Calculated properties

HSE06 with spin–orbit coupling predicts that conduction electrons in monoclinic LaCuS2 (P21/c) has a peak thermoelectric power factor per relaxation time at 300 K of 5.9 ×10¹⁰ W/(m K² s), a peak thermoelectric power factor per relaxation time at 600 K of 19 ×10¹⁰ W/(m K² s) and a peak thermoelectric power factor per relaxation time at 900 K of 32 ×10¹⁰ W/(m K² s).

DD-RSH-CAM gives the F_S defect in monoclinic As2Se2S (C2/m) a trap level E_t − E_v (+1/-1) of 0.73 eV and a trap depth E_c − E_t (+1/-1) of 0.30 eV.

r2SCAN+rVV10 gives the orthorhombic BaCO3 (101)/monoclinic ZrSe3 (001) interface an interface separation energy of 0.25 J/m2, a shortest distance across the interface of 3.30 Å and a dipole potential step across the interface of -0.08 eV.

rev-vdW-DF2 gives rutile VO2 (P42/mnm) (+1.5% biaxial strain in the (110) plane) a N(E) within ~0.2 eV of E_F of 0.564 states/eV per atom, a spin polarisation near the Fermi level of 95.84 % and a maximum site-projected spin moment of 1.071 Bohr magnetons.

DFT-r2SCAN gives orthorhombic MgRuSb (Pnma) a real permittivity ε′ at 633 nm of 5.5 and an imaginary dielectric function ε_2(633 nm) of 15.

DFT-r2SCAN gives tetragonal ZrOS (P4/nmm) an average volume per atom of 14 Å^3/atom. Measurements on ZrOS (P213) find a volume of 15.40 Å³/atom (diffraction).

r2SCAN+rVV10 gives hexagonal CsCeSeS (P-6m2) a net magnetization of 0.2 μ_B/atom.

PET-OMAD-S (machine-learned potential) gives tetragonal Hg2GeSiBi4 (I-4) a ΔH_f of 0.2 eV per atom.

SG4 predicts that tetragonal Pt5Sn2 (P4/mmm) (uniaxial strain ∥ [110]: -1%) has an average volume per atom of 17 Å^3/atom.

DFT-r2SCAN gives cubic Ta3Cu2N (P4132) a Ta–N nearest-neighbor distance of 2.15 Å and a minimum Cu–Cu interatomic distance of 2.54 Å.

DFT-r2SCAN gives beta-Y2NCl3 (300 K) a median speed of the phonons responsible for heat conduction along the hardest heat-flow direction of 1.2 km s⁻¹ and a median relaxation time of heat-carrying phonons along the lowest-κ direction of 15 ps.

r2SCAN+rVV10 gives cubic Cs2LiTlBr6 (Fm-3m) a formation energy relative to the convex hull of 5 meV/atom, a cohesive energy of the solid of 2.90 eV per atom, a ρ_calc of 4.89 g/cm3 and an energy of formation including the spin-orbit interaction of -1.444 eV per atom.

DFT-r2SCAN predicts that tetragonal TmCuGa3 (I4mm) has a bulk modulus B of 99 GPa.

r2SCAN+U predicts that monoclinic AgCo(SeO4)2 (C2/m) has an AFM–PM transition temperature T_N of 91 K, a mean-field estimate of the ordering temperature of 145 K, a θ_CW of -54 K, an energy span of the magnon dispersion of 105 meV, a largest spin-wave velocity of 19 km s⁻¹ and a minimum magnon velocity v_min of 2.9 km s⁻¹.

DFT-r2SCAN gives monoclinic CuSeS (P2/m) a per-atom electron population of the occupied Cu(3d) states of 9.6, a band center ε_3d − E_F of occupied Cu states of -2.76 eV, a per-atom electron population of the occupied Se(4p) states of 4.4, a band center ε_4p − E_F of occupied Se states of -4.12 eV, a per-atom electron population of the occupied S(3p) states of 4.4 and a band center ε_3p − E_F of occupied S states of -4.21 eV.

r2SCAN with HSE06 band edges gives Be on Zn's site in BeZnGe2As4 (I-4) (in the growth that favours it most) a defect formation enthalpy with the Fermi energy at midgap of 0.00 eV.